First-principles data

BaCu4S3 (space group No. 63); r2SCAN+rVV10; V/N 17.6 Å³/atom; vs experiment: volume 18.24 Å³/atom (diffraction)
tetragonal lutetium oxyhydroxide; r2SCAN+D4; V/N 9.8 Å³/atom
ScPd2Ga (space group Fm-3m); MS2; V/N 15.8 Å³/atom; vs experiment: volume 15.97 Å³/atom (diffraction)
zinc selenide; PBEsol; V/N 22.4 Å³/atom; vs experiment: volume 22.55 Å³/atom (diffraction)
LaTe2 (space group P63/mmc); PBE+D3(BJ); V/N 36.2 Å³/atom; vs experiment: LaTe2 (P4/nmm): volume 31.74 Å³/atom (diffraction)
monoclinic Cu2SiS3; r2SCAN; V/N 17.4 Å³/atom
beryllium carbide (space group No. 225), +3% biaxial strain in the (001) plane; PBEsol; V/N 7.1 Å³/atom; vs experiment: unstrained Be2C (Fm-3m): volume 6.77 Å³/atom (diffraction)
cesium auride (space group No. 221), at 1.5 GPa; CHGNet 0.3.0 (machine-learned potential); V/N 38.0 Å³/atom; vs experiment: CsAu (Pm-3m) at ambient pressure: volume 38.71 Å³/atom (diffraction)
Cs2SrH2F2 (space group I4/mmm); r2SCAN+rVV10; V/N 23.6 Å³/atom
LuMg2AlTe5 (space group No. 166); r2SCAN+rVV10; V/N 29.8 Å³/atom
Ti2AgHg (space group No. 123); optB86b-vdW; V/N 17.4 Å³/atom
Cu (space group Fm-3m); PBEsol; V/N 11.4 Å³/atom; vs experiment: volume 11.81 Å³/atom (diffraction)
zinc-blende CdTe (space group F-43m), at 2 GPa; Stillinger-Weber (force field); V/N 32.3 Å³/atom; vs experiment: CdTe (F-43m) at ambient pressure: volume 34.01 Å³/atom (diffraction)
Cu3TeS3Cl (space group R3m); r2SCAN+rVV10; V/N 19.6 Å³/atom; vs experiment: volume 20.25 Å³/atom (diffraction)
AlB2-type YB2 (space group P6/mmm), -1.5% biaxial strain in the (10-10) plane; WC; V/N 11.6 Å³/atom; vs experiment: unstrained YB2 (P6/mmm): volume 12.12 Å³/atom (diffraction)
WVC2 (space group No. 187); r2SCAN; V/N 9.9 Å³/atom
BaBiO2I (space group No. 63); r2SCAN+rVV10; V/N 24.8 Å³/atom; vs experiment: volume 24.69 Å³/atom (diffraction)
Li11Sm2Ir3 (space group No. 123); r2SCAN; V/N 19.6 Å³/atom
body-centered cubic sodium; PBEsol; V/N 36.3 Å³/atom; vs experiment: volume 37.98 Å³/atom (78 K, diffraction)
AgCd2Ti2F14 (space group No. 4); r2SCAN+U; V/N 14.0 Å³/atom
titanium dioxide (space group No. 162); r2SCAN+rVV10; V/N 10.1 Å³/atom; vs experiment: TiO2 (P42/mnm): volume 10.39 Å³/atom (300 K, diffraction)
calcium digermanide (space group No. 141); r2SCAN; V/N 22.9 Å³/atom
Sc2BiSb (space group R-3m); r2SCAN; V/N 26.3 Å³/atom
PrZrSb (space group No. 139); r2SCAN+rVV10; V/N 27.2 Å³/atom